We ran r2SCAN on AgIrSr$_6$ (#163) and found that its saturation magnetic polarisation J$_s$ is 0.009 T and its spin polarization of the density of states at the Fermi level is 13 %.
We ran r2SCAN on antiperovskite Ca$_3$GeN and found that its saturation magnetic polarisation J$_s$ is 0.059 T and its spin polarization of the density of states at the Fermi level is -44 %.
When Ru$_5$WV$_6$ (#65) is calculated with r2SCAN, the saturation magnetic polarisation J$_s$ is 0.21 T and the spin polarization of the density of states at the Fermi level is 66 %.
When In$_2$Ni$_9$Zr (#166) is calculated with r2SCAN, the saturation magnetic polarisation J$_s$ is 0.19 T and the spin polarization of the density of states at the Fermi level is -46 %.
When Cu$_4$MnZr (#216) is calculated with r2SCAN, the saturation magnetic polarisation J$_s$ is 0.55 T and the spin polarization of the density of states at the Fermi level is -16 %.
We ran r2SCAN on AuBa$_5$ (#8) and found that its saturation magnetic polarisation J$_s$ is 0.029 T and its spin polarization of the density of states at the Fermi level is 14 %.
We ran r2SCAN on CrLiKSe$_3$ (#11) and found that its saturation magnetic polarisation J$_s$ is 0.20 T and its spin polarization of the density of states at the Fermi level is 38 %.
When AuCa$_3$Ba (#221) is calculated with r2SCAN, the saturation magnetic polarisation J$_s$ is 0.017 T and the spin polarization of the density of states at the Fermi level is 10 %.
When PbMn4S8 (R-3m) is calculated with r2SCAN, the saturation magnetic polarisation J$_s$ is 0.57 T and the spin polarization of the density of states at the Fermi level is 100 %.
We ran r2SCAN on VFe5Pt6 (Cmmm) and found that its saturation magnetic polarisation J$_s$ is 1.08 T and its spin polarization of the density of states at the Fermi level is -45 %.
When RhY$_2$La (#63) is calculated with r2SCAN, the saturation magnetic polarisation J$_s$ is 0.080 T and the spin polarization of the density of states at the Fermi level is 9 %.
When Mg2Co5PtB2 (P4/mbm) is calculated with r2SCAN, the saturation magnetic polarisation J$_s$ is 0.43 T and the spin polarization of the density of states at the Fermi level is -13 %.
We ran r2SCAN on Co$_9$YSi$_4$ (#140) and found that its saturation magnetic polarisation J$_s$ is 0.69 T and its spin polarization of the density of states at the Fermi level is 58 %. Experiment gives Co9YSi4 (I4/mcm) a net moment of 0.114 μB/atom (roughly, at 2 K, from an Arrott plot of magnetisation, on a polycrystal).
We ran r2SCAN+rVV10 on NpK$_2$Cl$_6$ (#12) and found that its saturation magnetic polarisation J$_s$ is 0.13 T.
When Mn2Pd4GaSb (R-3m) is calculated with r2SCAN, the saturation magnetic polarisation J$_s$ is 0.83 T and the spin polarization of the density of states at the Fermi level is -20 %.
When BaAgCu2F8 (I-4) is calculated with r2SCAN, the saturation magnetic polarisation J$_s$ is 0.072 T and the spin polarization of the density of states at the Fermi level is 100 %.